When monoclinic Nb$_{2}$W$_{2}$Mo (Cm) (+3% (001) biaxial strain, out-of-plane dimension fixed) is calculated with DFT (LDA), the calculated bandgap is 0.00 eV.

When beta-SeO2 (Pmc21) (start: r²SCAN) is calculated with GW (G0W0 from r2SCAN), the calculated bandgap is 5.88 eV.

When tetragonal beryllium antimonide (P4$_{2}$/nmc) is calculated with hybrid DFT (HSE06), the calculated bandgap is 0.57 eV.

We ran DFT (r2SCAN) on Sc3InN4 (R-3m) (-0.75% uniaxial strain along [1-100]) and found that its calculated bandgap is 1.02 eV.

When Li2MgGe5 (I-42d) is calculated with hybrid DFT (HSE06), the calculated bandgap is 0.64 eV.

We ran DFT (PBE) on rock-salt scandium monosulfide (under 5 GPa) and found that its calculated bandgap is 0.00 eV. When ScS (Fm-3m) at ambient pressure is measured, the band gap is 0 eV (metallic, no gap).

When AuHgH3 (Pm-3m) is calculated with DFT (PBE), the calculated bandgap is 0.00 eV.

We ran DFT (r2SCAN) on orthorhombic CaGa (Cmcm) (in the CaSi lattice) and found that its calculated bandgap is 0.00 eV.

We ran HSEsol on the (10-10) surface of Al6C3SeS2 (P31m) (5.2 Å film) and found that its calculated bandgap is 1.55 eV.

When V2O5 (Cc) is calculated with DFT (r2SCAN), the calculated bandgap is 1.90 eV. In the lab, V2O5 (Pmmn) shows an optical gap of 2.31 eV (powder, diffuse reflectance).

When Sc2Zr3Si3 (P63/mcm) is calculated with DFT (r2SCAN), the calculated bandgap is 0.00 eV.

We ran hybrid DFT (HSE06) on rhombohedral KPrTe$_{2}$ (R-3m) (remark: 4f levels left out) and found that its calculated bandgap is 1.86 eV.

When BiZn2VO6 (P-1) is calculated with hybrid DFT (HSE06), the calculated bandgap is 4.05 eV. Experiment gives BiZn2VO6 (P-1) a band gap of 2.4 eV (powder, diffuse reflectance).

When tetragonal Na$_{2}$PbSeBr$_{2}$ (I4/mmm) is calculated with optB86b-vdW, the calculated bandgap is 1.02 eV.

We ran DD-RSH-CAM on CaSiN2 (I-42d) and found that its calculated bandgap is 6.31 eV. As measured, CaSiN2 (orthorhombic, Pbca) has an optical gap of 4.16 eV (approximate value, diffuse reflection spectrum).

We ran hybrid DFT (HSE06) on RbGeBr3 (P213) and found that its calculated bandgap is 3.64 eV. Experiment gives RbGeBr3 (perovskite) a band gap of 2.74 eV.

When tetragonal Sr$_{2}$CrOsO$_{6}$ (P4/mcc) is calculated with r2SCANh, the calculated bandgap is 1.75 eV.

When a sheet of WMoTe4 is calculated with hybrid DFT (HSE06), the calculated bandgap is 1.54 eV.

When LiRhAl2 (Fm-3m) is calculated with DFT (PBEsol), the calculated bandgap is 0.00 eV.

We ran r2SCAN+rVV10 on tetragonal ZrNi$_{4}$P$_{2}$ (P4$_{2}$/mnm) and found that its calculated bandgap is 0.00 eV.

We ran DFT (r2SCAN) on hexagonal FeZn$_{3}$ (P6$_{3}$/mmc) and found that its calculated bandgap is 0.00 eV.

When tetragonal Hf$_{4}$MoPd (P4/mmm) is calculated with DFT (PBE), the calculated bandgap is 0.00 eV.

When hexagonal SrAg$_{2}$In$_{3}$ (P6/mmm) is calculated with DFT (r2SCAN), the calculated bandgap is 0.00 eV.

When trigonal ZrSnSe$_{2}$S$_{2}$ (P-3m1) is calculated with r2SCAN+rVV10, the calculated bandgap is 0.78 eV.

When Pb3TiO6 (R3) is calculated with hybrid DFT (HSE06), the calculated bandgap is 2.91 eV.

When tetragonal Co$_{2}$NiSi$_{6}$ (I4/mmm) (-2% uniaxial deformation along [100]) is calculated with DFT (r2SCAN), the calculated bandgap is 0.00 eV.

We ran DFT (r2SCAN) on Pd4SnPbGe2 (P21) (2 + 2 superlattice) and found that its calculated bandgap is 0.00 eV.

We ran DFT (PBE) on NpPtB2 (R-3m) and found that its calculated bandgap is 0.00 eV.

When TaWTiRu (F-43m) (on the lattice of TaWMoRu) is calculated with DFT (PBEsol), the calculated bandgap is 0.00 eV.

When tetragonal Rb2HgSnTe4 (I-42m) is calculated with hybrid DFT (HSE06), the calculated bandgap is 1.24 eV.

When rhombohedral KAcO$_{2}$ (R-3m) is calculated with hybrid DFT (HSE06), the calculated bandgap is 4.54 eV.

When tetragonal SrMoS$_{4}$ (I4$_{1}$/a) is calculated with DFT (r2SCAN), the calculated bandgap is 1.03 eV.